Simulation summary

Task: estimate the PET-OMAD-S (machine-learned potential) result for BaGa$_{2}$S$_{2}$Se$_{2}$ (Cccm, #66) (remark: without LO-TO splitting).
Answer: highest phonon wavenumber at q = 0 (without LO–TO splitting) 358 cm-1

Q: What does r²SCAN with HSE06 band edges give for Eu on Sr's site in Sr3GeO5 (P4/ncc) (site 8f at 0.06 0.94 0.25, in the growth that favours it most)?
A: The formation energy (E$_{F}$ = E$_{g}$/2) is 0.07 eV.

Q: What does r2SCAN give for La$_{2}$MgZn$_{4}$Ga$_{3}$ (P$\bar{4}$m2, #115)?
A: The formation energy per atom is -0.52 eV atom⁻¹.

Q: What does r2SCAN give for CaBiO$_{2}$Cl (P2$_{1}$/m, #11) (T = 600 K)?
A: The median speed of heat-carrying phonons along the highest-κ direction is 1.9 km s⁻¹ and the median relaxation time of heat-carrying phonons along the highest-κ direction is 2.8 ps.

Q: What does r2SCAN give for pyrochlore Bi2Sn2O7 (Fd-3m)?
A: The r2SCAN gap without SOC is 3.14 eV.
In experiments on Bi2Sn2O7 (phase not stated), the optical gap is 2.79 eV (powder, direct-transition Tauc plot, UV-vis diffuse reflectance).

Q: What does r²SCAN+rVV10 give for the BiScSe$_{3}$ (1 0 $\bar{1}$) surface (P2$_{1}$/m, #11) (terminated by Se over Se and Sc)?
A: The displacement of surface selenium atoms away from the middle of the slab is 0.14 Å.

Task: estimate the r²SCAN+rVV10 with HSE06 band edges result for interstitial Se (Se$_\text{i}$) in W$_{7}$MoSe$_{16}$ (P$\bar{6}$m2, #187) (remark: further charges may be stable).
Answer: E(0/2−) - E$_{VBM}$ 1.28 eV and E$_{CBM}$ - E(0/2−) 0.20 eV

Q: What does an estimate of Ce³⁺'s light (PBEsol ΔSCF and a learned potential's force constants, scaled to measurement) give for La$_{2}$ZrO$_{5}$ (Pnma, #62)?
A: The predicted energy of the 5d–4f luminescence of Ce³⁺ is 1.88 eV.

Q: What does r2SCAN give for Ti$_{4}$CoRh (P4/mmm, #123)?
A: The distance between the nearest titanium and cobalt atoms is 2.60 Å and the distance between the nearest titanium and rhodium atoms is 2.67 Å.

Q: What does r²SCAN + spin-orbit coupling give for FeRuPtAl (F$\bar{4}$3m, #216)?
A: The Fe orbital moment for magnetization along the a axis is 0.034 Bohr magnetons and the Pt orbital moment for magnetization along the a axis is 0.066 Bohr magnetons.

Task: estimate the AM05 result for ScPd$_{5}$Zn$_{4}$ (P4/mmm, #123) (remark: doubtful: it includes the strain energy of another functional's geometry).
Answer: formation energy per atom -0.63 eV atom⁻¹

Task: estimate the HSE06 result for La3NbO7 (C2221).
Answer: computed direct gap E$_{g}$^dir 4.67 eV and computed band gap with SOC 4.47 eV
When La3NbO7 (phase not stated) is measured, the band gap is 3.9 eV (powder).

Q: What does r²SCAN+rVV10 give for melt-quenched amorphous Zr–Y–O (28.8 at.% Zr, 5.5 at.% Y and 65.8 at.% O) (remark: a learned potential made the glass)?
A: The specific heat capacity in the harmonic approximation at 100 K is 0.176 J g⁻¹ K⁻¹, the specific heat capacity in the harmonic approximation at 150 K is 0.279 J g⁻¹ K⁻¹, the specific heat capacity in the harmonic approximation at 200 K is 0.359 J g⁻¹ K⁻¹, the specific heat capacity in the harmonic approximation at 250 K is 0.417 J g⁻¹ K⁻¹, the specific heat capacity in the harmonic approximation at 300 K is 0.458 J g⁻¹ K⁻¹ and the specific heat capacity in the harmonic approximation at 400 K is 0.510 J g⁻¹ K⁻¹.

Q: What does HISS give for LaNi$_{2}$Ga (R$\bar{3}$m, #166) (lattice fixed to that of LaNi$_{2}$Si)?
A: The computed electronic band gap is 0.00 eV.

Task: estimate the r2SCAN result for Rb$_{2}$LiGaF$_{6}$ (R$\bar{3}$m, #166).
Answer: position of the strongest Raman peak 521 cm-1, percentage contribution of the strongest mode to the total integrated Raman intensity 41, absolute Raman efficiency of the dominant peak 13 ×10⁻⁹ per cm per sr, Raman efficiency (total) 31 ×10⁻⁹ per cm per sr and average electronic dielectric constant 2.14

Task: estimate the PET-MAD-S 1.6 (machine-learned potential) result for Be1 Hg1 S2 Se2 Zn2 (P2, no. 3) (+4.5% shear, axes [001] and [010]).
Answer: strain-induced change in total energy 4.696 meV per atom and stress in shear 1.657 GPa